## orthorhombic AgCu5 [Pmmm]
EAM (force field) results
cell volume per atom: 13 Å³/atom

## rhombohedral S [R-3], pressurized to 0.5 GPa
vdW-DF3-opt1 results
cell volume per atom: 21 Å³/atom
lab value: S (R-3) at ambient pressure: volume 24.10 Å³/atom (diffraction)